| Compound | Symmetry | Functional | Result | expt. |
|---|---|---|---|---|
| BaSr2As4 | Fdd2 | r2SCAN+rVV10 | modulus of elasticity in shear 23.6 GPa; Young's modulus E 59.2 GPa; Poisson's ratio 0.25; mass density 4.87 g/cm^3; modulus of hydrostatic compression 39.6 GPa; universal anisotropy 0.11 | - |
| BiGaRh2S6 | P21/m | r2SCAN | modulus of elasticity in shear 33.4 GPa; Young's modulus E 84.5 GPa; Poisson's ratio 0.26; mass density 5.61 g/cm^3; modulus of hydrostatic compression 56.0 GPa; universal anisotropy 1.0 | - |
| HfZr3Sb2 | P-4m2 | r2SCAN | modulus of elasticity in shear 31.9 GPa; Young's modulus E 87.7 GPa; Poisson's ratio 0.37; mass density 8.57 g/cm^3; modulus of hydrostatic compression 117 GPa; universal anisotropy 3.7 | - |
| nickel sulfide NiS | Fm-3m, no. 225 | r2SCAN | modulus of elasticity in shear 13 GPa; Young's modulus E 34 GPa | - |
| rock-salt GaN | Fm-3m | r2SCAN | modulus of elasticity in shear 163 GPa; Young's modulus E 400 GPa | GaN (P63mc): shear modulus = 123 GPa (isotropic average of measured elastic constants), Young's modulus = 323 GPa (single crystal, 298 K) |
| intermetallic Sc<sub>4</sub>FeCo | P4/mmm, no. 123 | r2SCAN | modulus of elasticity in shear 39.8 GPa; Young's modulus E 100 GPa; Poisson's ratio 0.26; mass density 4.20 g/cm^3; modulus of hydrostatic compression 68.9 GPa; universal anisotropy 0.10 | - |
| yttrium nickel iridium phosphide Y<sub>2</sub>Ni<sub>2</sub>Ir<sub>2</sub>P<sub>3</sub> | I-4m2, no. 119 | r2SCAN | modulus of elasticity in shear 85.9 GPa; Young's modulus E 221 GPa; Poisson's ratio 0.29; mass density 9.04 g/cm^3; modulus of hydrostatic compression 172 GPa; universal anisotropy 0.32 | - |
| intermetallic YPdGa<sub>2</sub> | Cmcm, no. 63 | r2SCAN | modulus of elasticity in shear 55.3 GPa; Young's modulus E 141 GPa; Poisson's ratio 0.28; mass density 7.58 g/cm^3; modulus of hydrostatic compression 106 GPa; universal anisotropy 0.41 | - |
| intermetallic Sr<sub>7</sub>Ni<sub>2</sub>Pd<sub>15</sub> | P-3m1, no. 164 | r2SCAN | modulus of elasticity in shear 37 GPa; Young's modulus E 98 GPa | - |
| ScHfCoIr | F-43m | r2SCAN | modulus of elasticity in shear 81.3 GPa; Young's modulus E 210 GPa; Poisson's ratio 0.29; mass density 11.9 g/cm^3; modulus of hydrostatic compression 166 GPa; universal anisotropy 0.02 | - |
| orthorhombic Mn<sub>2</sub>B | - | r2SCAN | modulus of elasticity in shear 181 GPa; Young's modulus E 427 GPa; Poisson's ratio 0.18; mass density 7.29 g/cm^3; modulus of hydrostatic compression 221 GPa; universal anisotropy 0.02 | density = 7.19 g/cm³ (orthorhombic, FeCrB type, single crystal, X-ray diffraction) |
| ullmannite-type PdSbS | - | r2SCAN | modulus of elasticity in shear 36.5 GPa; Young's modulus E 97.0 GPa; Poisson's ratio 0.33; mass density 7.10 g/cm^3; modulus of hydrostatic compression 94.6 GPa; universal anisotropy 0.17 | - |